Computed values

| formula | space group | case | experimental value | method | Sommerfeld constant [mJ/(mol K²)] |
|---|---|---|---|---|---|
| TaRh2Al | P4/mmm | (110) surface, 4.1 Å film | - | PBEsol+DMFT | 6.848 |
| Ca2RhNiZn | Imm2 | at 3 GPa | - | PBEsol+DMFT | 5.190 |
| Ni₂CoAl₄ | P4/mmm, No. 123 | - | - | PBEsol+DMFT | 15.456 |
| ScNbP₂ | P4/mmm, No. 123 | - | - | PBEsol+DMFT | 5.776 |
| Ti3AlC | Pm-3m | - | - | PBEsol+DMFT | 7.585 |
| B35 FeGe | - | under uniaxial strain of +1.5% in the [0001] direction | FeGe (P213): Sommerfeld coefficient = 10.6 mJ/(mol K²) (at low temperatures, from the heat capacity, on single crystals) | PBEsol+DMFT | 53.18 |
| Rh₂CuSi | Immm, No. 71 | - | - | PBEsol+DMFT | 4.008 |
| LuCr₄C₄ | I4/m, No. 87 | - | - | PBEsol+DMFT | 21.708 |
| Ir₅Ni₂ | I4/mmm, No. 139 | pressurized to 2 GPa | - | PBEsol+DMFT | 22.036 |
| YFeTl5 | I4/mmm | - | - | PBEsol+DMFT | 41.174 |
| ordered TiW₀.₅Mo₀.₅SSe₃ | Pmm2, No. 25 | ε_biax = -1% in the (010) plane | - | PBEsol+DMFT | 7.236 |
| LuScTi₄Co₆ | I4/mmm, No. 139 | - | - | PBEsol+DMFT | 52.94 |
| Tl₂CuCl₂Br₂ | I4/mmm, No. 139 | ε_biax = +1% in the (110) plane | - | PBEsol+DMFT | 16.310 |
| ZnNiN | P4/mmm, No. 123 | - | - | PBEsol+DMFT | 7.551 |
| MgNi₃S₄ | P-43m, No. 215 | - | - | PBEsol+DMFT | 22.744 |
| TiV2Co6Sn3 | Immm | at 16 GPa | - | PBEsol+DMFT | 99.40 |
| NiLi₆ | R-3m, No. 166 | - | - | PBEsol+DMFT | 7.532 |
| PtNi₃ | R-3m, No. 166 | - | - | PBEsol+DMFT | 40.84 |
| (110) CsCl-type ScCo surface | - | 13.0 Å thick layer | - | PBEsol+DMFT | 10.536 |
| WIrCo₂ | Amm2, No. 38 | - | - | PBEsol+DMFT | 15.444 |
| zinc blende MnN | - | - | - | PBEsol+DMFT | 12.662 |
| TiGe | Cmmm, No. 65 | same cell size and shape as TiSi | - | PBEsol+DMFT | 2.418 |
| (11-20) CaYRh₄Sn₂ surface | P-6m2, No. 187 | 4.4 Å thick layer | - | PBEsol+DMFT | 16.416 |
| (100) Sc₂MoGa₅ surface | I4mm, No. 107 | 9.2 Å thick layer | - | PBEsol+DMFT | 14.472 |